Calculated properties

Calculations on NiAs-type TiAs (P63/mmc, no. 194) with DFT-PBEsol yield a lowest optical-branch frequency at the BZ center (negative for an imaginary mode) of 189.8 1/cm, an average linear CTE at room temperature of 8.031 10⁻⁶/K, a CTE perpendicular to c at room temperature of 5.576 10⁻⁶/K, a linear thermal expansion coefficient parallel to the c axis at room temperature of 12.94 10⁻⁶/K, an overall Grueneisen parameter (T = 300 K) of 1.316 and a heat capacity C_p at room temperature of 47.38 J/(mol K).
Calculations on Hg2InGa3Te8 (P-4) with a learned potential, harmonic, at constant volume, on a structure that the potential relaxed and DFT didn't yield a constant-volume heat capacity C_V at 298 K (MLIP, harmonic approximation) of 337 J/(mol K).
Calculations on Tb3ZnTl2 (P-3m1, no. 164) with a learned potential, quasi-harmonic to first order, at constant pressure, on a structure that the potential relaxed and DFT didn't yield a C_p at room temperature (MLIP) of 150.0 J/(mol K).
Calculations on ScCuAs2 (P4/nmm, no. 129) with PET-OMAD-S (machine-learned potential) yield a lowest optical-branch frequency at the BZ center (negative for an imaginary mode) of 86.52 1/cm, an average linear CTE at room temperature of 11.14 10⁻⁶/K, an overall Grueneisen parameter (T = 300 K) of 1.366, a heat capacity C_p at room temperature of 95.92 J/(mol K) and an absolute entropy at 298.15 K of 135.08 J/(mol K).
With DFT-PBEsol, we obtain for CdZnS2 (R3m, no. 160) a lowest optical-branch frequency at the BZ center (negative for an imaginary mode) of 55.25 1/cm, an average linear CTE at room temperature of 5.912 10⁻⁶/K, an overall Grueneisen parameter (T = 300 K) of 0.693, a heat capacity C_p at room temperature of 91.80 J/(mol K) and an absolute entropy at 298.15 K of 131.40 J/(mol K).
Calculations on Pd2Au (Pnma, no. 62) (element: Au) with r2SCAN, harmonic, at constant volume yield a r2SCAN harmonic phonon heat capacity at 298 K of 72.3 J/(mol K).
With DFT (LDA), we obtain for ZrSiO4 (I41/amd) a lowest optical-branch frequency at the BZ center (negative for an imaginary mode) of 123.5 1/cm, an average linear CTE at room temperature of 2.318 10⁻⁶/K, an overall Grueneisen parameter (T = 300 K) of 0.629, a heat capacity C_p at room temperature of 99.66 J/(mol K) and an absolute entropy at 298.15 K of 84.24 J/(mol K). Experiment gives it a linear thermal expansion coefficient of 4.5 10⁻⁶/K (zircon, 298 to 623 K), a Grüneisen parameter of 0.89 (zircon, from thermal expansion, bulk modulus and specific heat, from elastic constants), a heat capacity of 98.8 J/(mol K) (zircon, 298 K) and a standard entropy of 20.2 cal/(mol K) (zircon, 298.15 K).
With a learned potential, harmonic, on a structure that the potential relaxed and DFT didn't, we obtain for Y2Ni2I (P63/mmc, no. 194) an upper edge divided by lower edge of the lowest-frequency gap in the phonon spectrum computed with a machine-learning force field (1 without a gap) of 1, a MLIP zero-point energy E_ZPE of 23.5 meV atom⁻¹ and a vibrational contribution to the entropy at T = 298 K (ML potential) of 203.0 J/(mol K).
With PBEsol, harmonic, at constant volume, we obtain for ThPtGe (P63mc, no. 186) a constant-volume heat capacity at 298 K (PBEsol, harmonic approximation) of 72.3 J/(mol K).
Calculations on In2AlAs3 (P3m1, no. 156) with PET-OMAD-S (machine-learned potential) yield a lowest optical-branch frequency at the BZ center (negative for an imaginary mode) of 38.00 1/cm, an average linear CTE at room temperature of 5.805 10⁻⁶/K, a CTE perpendicular to c at room temperature of 7.276 10⁻⁶/K, a linear thermal expansion coefficient parallel to the c axis at room temperature of 2.861 10⁻⁶/K, an overall Grueneisen parameter (T = 300 K) of 0.677 and a heat capacity C_p at room temperature of 140.52 J/(mol K).
Calculations on TlInI2 (R-3m, no. 166) (element: Tl) with PBEsol, harmonic yield an upper bound over lower bound of the lowest phononic bandgap from DFT-PBEsol (taken as 1 without a gap) of 1, a PBEsol zero-point energy of 9.3 meV atom⁻¹, a vibrational entropy at 298 K (PBEsol) of 250.4 J/(mol K), a constant-volume heat capacity at 298 K (PBEsol, harmonic approximation) of 99.2 J/(mol K), a phonon band centre of the Tl sublattice (DFT-PBEsol) of 39 1/cm and a single-axis r.m.s. vibration amplitude of thallium at 298 K calculated with the PBEsol functional of 0.202 Å.
Calculations on HoPd5Ge (P4/mmm, no. 123) with PBEsol, quasi-harmonic to first order, at constant pressure, with the electrons' part, if any yield a PBEsol specific heat at constant pressure at room temperature of 172.9 J/(mol K).
Calculations on AcAu2Si2 (I4/mmm, no. 139) (element: Au) with PBEsol, harmonic yield an upper bound over lower bound of the lowest phononic bandgap from DFT-PBEsol (taken as 1 without a gap) of 1.06, a PBEsol zero-point energy of 28.3 meV atom⁻¹, a vibrational entropy at 298 K (PBEsol) of 193.5 J/(mol K), a phonon band centre of the Au sublattice (DFT-PBEsol) of 88 1/cm, a PBEsol average force constant of gold of 120 N/m and a single-axis r.m.s. vibration amplitude of gold at 0 K calculated with the PBEsol functional of 0.0344 Å.
With PET-OMat, harmonic (on a structure that the potential relaxed and DFT didn't), we obtain for RbBaGdH6 (P-6, no. 174) an upper edge divided by lower edge of the lowest-frequency gap in the phonon spectrum computed with a machine-learning force field (1 without a gap) of 3.45, a MLIP zero-point energy E_ZPE of 104.3 meV atom⁻¹, a vibrational contribution to the entropy at T = 298 K (ML potential) of 156.6 J/(mol K) and a constant-volume heat capacity C_V at 298 K (MLIP, harmonic approximation) of 125.1 J/(mol K).
Calculations on L12 LaSn3 with PBEsol, quasi-harmonic to first order, at constant pressure yield a PBEsol specific heat at constant pressure at room temperature of 103.2 J/(mol K).
With PET-OMAD-S (machine-learned potential), we obtain for lonsdaleite Si an absolute entropy at 298.15 K of 20.65 J/(mol K). Experimentally, Si (Fd-3m) has a standard entropy of 18.83 J/(mol K) (298.15 K).
With DFT-PBEsol, we obtain for akimotoite (MgSiO3) (9 GPa) an absolute entropy at 298.15 K of 50.65 J/(mol K). As measured, MgSiO3 (akimotoite, R-3) at ambient pressure has a standard entropy of 54.013 J/(mol K) (298 K).
Calculations on TlAcF6 (R-3, no. 148) (temperature: 300) with PET-MAD, anharmonic (SCPH), at 300 K (on a structure that the potential relaxed and DFT didn't) yield a volume at room temperature from SCPH with a machine-learned potential of 13.40 A^3/atom and a S_vib (300 K, SCPH, MLIP) of 229.6 J/(mol K).
Calculations on AlN (F-43m, no. 216) with PET-OMAD-S (machine-learned potential) yield an average linear CTE at room temperature of 3.188 10⁻⁶/K, an overall Grueneisen parameter (T = 300 K) of 0.762, a heat capacity C_p at room temperature of 30.92 J/(mol K) and an absolute entropy at 298.15 K of 21.24 J/(mol K). Experimentally, AlN (P63mc) has a linear thermal expansion coefficient of 4.2 10⁻⁶/K (293 to 473 K), a heat capacity of 29.2 J/(mol K) and a standard entropy of 20.17 J/(mol K) (298.15 K).
With PET-OMAD-S (machine-learned potential), we obtain for FeSi-type PtAl (5 GPa) a lowest optical-branch frequency at the BZ center (negative for an imaginary mode) of 97.43 1/cm, an average linear CTE at room temperature of 9.296 10⁻⁶/K, an overall Grueneisen parameter (T = 300 K) of 2.175, a heat capacity C_p at room temperature of 45.98 J/(mol K) and an absolute entropy at 298.15 K of 60.38 J/(mol K).
With r2SCAN, harmonic, at constant volume, we obtain for LiAuF4 (C2/c, no. 15) (element: Au) a r2SCAN harmonic phonon heat capacity at 298 K of 124.2 J/(mol K).
Calculations on bcc Ta (4 GPa) with PET-OMAD-S (machine-learned potential) yield an average linear CTE at room temperature of 7.383 10⁻⁶/K, an overall Grueneisen parameter (T = 300 K) of 1.815, a heat capacity C_p at room temperature of 24.57 J/(mol K) and an absolute entropy at 298.15 K of 42.16 J/(mol K). In experiments on Ta (Im-3m) at ambient pressure, the linear thermal expansion coefficient is 6.6 10⁻⁶/K (fibre) and the Grüneisen parameter is 1.75 (293 K, from expansion). In experiments on Ta (bcc, Im-3m) at ambient pressure, the heat capacity is 25.36 J/(mol K) (298 K) and the standard entropy is 41.505 J/(mol K) (298 K).
With PBEsol, quasi-harmonic to first order, at constant pressure, we obtain for ThIr (Pnma, no. 62) a PBEsol specific heat at constant pressure at room temperature of 50.2 J/(mol K).
Calculations on Sn3PbTe4 (Pm-3m) with DFT-PBEsol yield an average linear CTE at room temperature of 19.23 10⁻⁶/K, an overall Grueneisen parameter (T = 300 K) of 2.174, a heat capacity C_p at room temperature of 204.40 J/(mol K) and an absolute entropy at 298.15 K of 410.56 J/(mol K).
With PET-MAD, harmonic (on a structure that the potential relaxed and DFT didn't), we obtain for AuICl2 (P3121, no. 152) an upper edge divided by lower edge of the lowest-frequency gap in the phonon spectrum computed with a machine-learning force field (1 without a gap) of 1.07, a MLIP zero-point energy E_ZPE of 24.1 meV atom⁻¹, a vibrational contribution to the entropy at T = 298 K (ML potential) of 190.4 J/(mol K) and a constant-volume heat capacity C_V at 298 K (MLIP, harmonic approximation) of 94.8 J/(mol K).
With a learned potential, harmonic, at constant volume, on a structure that the potential relaxed and DFT didn't, we obtain for LiWSbO6 (P42nm, no. 102) a constant-volume heat capacity C_V at 298 K (MLIP, harmonic approximation) of 162.0 J/(mol K).
Calculations on NaLiS (P4/nmm, no. 129) with PBEsol, quasi-harmonic to first order, at constant pressure, with the electrons' part, if any yield a PBEsol specific heat at constant pressure at room temperature of 69.0 J/(mol K).
Calculations on ErGa3 (Pm-3m) with a learned potential, quasi-harmonic to first order, at constant pressure, on a structure that the potential relaxed and DFT didn't yield a C_p at room temperature (MLIP) of 99.2 J/(mol K).
With PET-OMAD-S (machine-learned potential), we obtain for gamma-TiAl (P4/mmm, no. 123) (8 GPa) a lowest optical-branch frequency at the BZ center (negative for an imaginary mode) of 293.1 1/cm, an average linear CTE at room temperature of 8.493 10⁻⁶/K, an overall Grueneisen parameter (T = 300 K) of 1.416, a heat capacity C_p at room temperature of 43.98 J/(mol K) and an absolute entropy at 298.15 K of 44.06 J/(mol K). In the lab, TiAl (δ) at ambient pressure shows a standard entropy of 52.3 J/(mol K) (298 K). In the lab, TiAl (L1_0, P4/mmm) at ambient pressure shows a linear thermal expansion coefficient of 11 10⁻⁶/K.
Calculations on Au (Fm-3m, no. 225) with PET-OMAD-S (machine-learned potential) yield an average linear CTE at room temperature of 16.81 10⁻⁶/K, an overall Grueneisen parameter (T = 300 K) of 3.373, a heat capacity C_p at room temperature of 25.78 J/(mol K) and an absolute entropy at 298.15 K of 48.51 J/(mol K). Measurements on it find a linear thermal expansion coefficient of 14.2 10⁻⁶/K (fcc, 293 K), a Grüneisen parameter of 3.09 (298 K), a heat capacity of 25.5 J/(mol K) (fcc, 273 to 373 K) and a standard entropy of 47.4 J/(mol K) (298.15 K, evaluated compilation).
With PET-OMAD-S (machine-learned potential), we obtain for MgZn3Te4 (P-43m) an average linear CTE at room temperature of 6.650 10⁻⁶/K, an overall Grueneisen parameter (T = 300 K) of 0.661, a heat capacity C_p at room temperature of 191.76 J/(mol K) and an absolute entropy at 298.15 K of 323.44 J/(mol K).
Calculations on ErCuSb2 (P4/nmm, no. 129) with r2SCAN, harmonic, at constant volume yield a r2SCAN harmonic phonon heat capacity at 298 K of 97.2 J/(mol K).